Computed values

- beta-Ag2Te (space group P21/c), no spin: r2SCAN+rVV10 formation energy per atom 0.0 eV atom⁻¹ [measured: Ag2Te (P21/c): formation enthalpy -36 kJ/mol (298.15 K)]
- CdBeSSe (space group P3m1): LDA Debye temperature from elastic wave velocities 299.8 K
- antifluorite Rb2Se (space group Fm-3m): PET-OMAD-S (machine-learned potential) K_0 15 GPa
- IrPt3B2 (space group Pm): r2SCAN crystal density 17.32 g/cm^3, ΔE vs. competing phases 66 meV/atom, cohesive energy per atom 6.31 eV atom⁻¹, Fermi-level density of states 0.41 per eV per atom
- Sc2S3 (space group C2/m): HSE06 clamped-ion dielectric permittivity ε(∞) 6.42, lowest zone-center optical phonon frequency 128 1/cm, highest zone-centre vibrational frequency including the LO shift 407 1/cm
- Al2PAs (space group P3m1), -2.4% biaxial strain in the (11-20) plane: PBE hole effective mass (harmonic mean over directions) 0.342 mₑ, ΔE vs. the undeformed cell 12.34 meV/atom, mean in-plane stress (negative in compression) -3.677 GPa
- Ba2MgSn2 (space group Cmcm): r2SCAN formation energy per atom -0.7 eV atom⁻¹
- LiFeO(SO4) (space group Pnma): r2SCAN+U calculated minimum direct energy gap 2.36 eV
- BeCO3 (space group P3_121): PBE crystal density 2.54 g/cm^3, ΔE vs. competing phases 22 meV/atom, cohesive energy per atom 6.08 eV atom⁻¹
- K2SrCdSb2 (space group Pmc2_1): r2SCAN+rVV10 crystal density 4.36 g/cm^3, cohesive energy per atom 2.57 eV atom⁻¹
- SnI (space group R-3m): r2SCAN+rVV10 magnetization M 0.0 μB/atom
- InS (space group R-3m): r2SCAN+rVV10 crystal density 5.22 g/cm^3, cohesive energy per atom 3.47 eV atom⁻¹ [measured: InS (Pnnm): density 5.18 g/cm³]
- niningerite (MgS), +2% biaxial strain in the (001) plane, other dimensions held: MS2 hole effective mass (harmonic mean over directions) 0.531 mₑ, ΔE vs. the undeformed cell 7.522 meV/atom, mean in-plane stress (negative in compression) 3.534 GPa
- Ti3ZnC (space group Pm-3m): PBEsol magnetization M 0.0 μB/atom
- TeS3 (space group R-3c): r2SCAN (remark: doubtful) lattice constant c 13.32 Å
- AgInSe2 (space group R-3m): PBE average volume per atom 23 Å³ per atom [measured: AgInSe2 (I-42d): volume 27.00 Å³/atom (diffraction)]
- Li3Pt2Bi2 (space group P-4m2): r2SCAN+rVV10 average volume per atom 19 Å³ per atom
- KYCdTe3 (space group R3m): r2SCAN+rVV10 crystal density 4.93 g/cm^3, ΔE vs. competing phases 24 meV/atom, cohesive energy per atom 3.61 eV atom⁻¹
- as-grown Ge:Ga (Ga concentration 10^20.4 cm⁻³, growth at 400 °C): HSE (25% exact exchange in Si, 33% in Ge) defect energies with mass action (remark: an upper limit) log₁₀ of the concentration of compensating charges in cm⁻³ 12
- 2H-CdI2: optB86b-vdW crystal density 5.66 g/cm^3 [measured: density 5.67 g/cm³ (α (C6))]
- LiB6C (space group Amm2): r2SCAN crystal density 2.34 g/cm^3, ΔE vs. competing phases -35 meV/atom, cohesive energy per atom 6.07 eV atom⁻¹
- SrMg2In2N4 (space group Cm): HSE06 calculated bandgap energy 1.7 eV
- ScGaAlN3 (space group I4mm): WC hole effective mass (harmonic mean over directions) 0.321 mₑ
- UTaO5F (space group P-1): r2SCAN+rVV10 crystal density 7.44 g/cm^3, cohesive energy per atom 6.92 eV atom⁻¹
- alpha-Li7VN4: r2SCAN average volume per atom 9 Å³ per atom [measured: volume 9.29 Å³/atom (diffraction)]
- Y3B10C4 (space group Amm2), no spin: r2SCAN crystal density 3.98 g/cm^3, cohesive energy per atom 6.58 eV atom⁻¹, Fermi-level density of states 0.17 per eV per atom
- rhombohedral Al4C3, (11-20) surface, 6.7 Å film: r2SCAN+D3(BJ) (remark: doubtful: it includes the strain energy of another functional's geometry) surface energy σ 2.2 J/m²
- NpGe3 (space group P4/mmm): r2SCAN maximum local magnetic moment 3.36 Bohr magnetons, saturation magnetisation μ_0M_s 0.00 T, Fermi-level spin polarization magnitude 0.0 %, magnetic energy difference ΔE = E_other − E_FM (lowest-energy other order) -170.5 meV per magnetic atom
- TaSiC2 (space group P-4m2): PBEsol direction-averaged ρλ 10.77 10⁻¹⁶ Ω m², product of resistivity and electron mean free path in the ab plane 9.418 10⁻¹⁶ Ω m², product of resistivity and electron mean free path along the c direction 15.12 10⁻¹⁶ Ω m², isotropic Poisson ratio (VRH) 0.369, longitudinal sound speed in the polycrystalline material 5.979 km/s, polycrystalline shear wave velocity 2.724 km/s
- Na2La2SnSe5 (space group Cm): r2SCAN+rVV10 formation energy per atom -1.7 eV atom⁻¹
- O3-NaCoO2, +1% biaxial strain in the (0001) plane, other dimensions held: mBJ m_e* 1.85 mₑ
- Si6P2S (space group Pmma): r2SCAN average volume per atom 23 Å³ per atom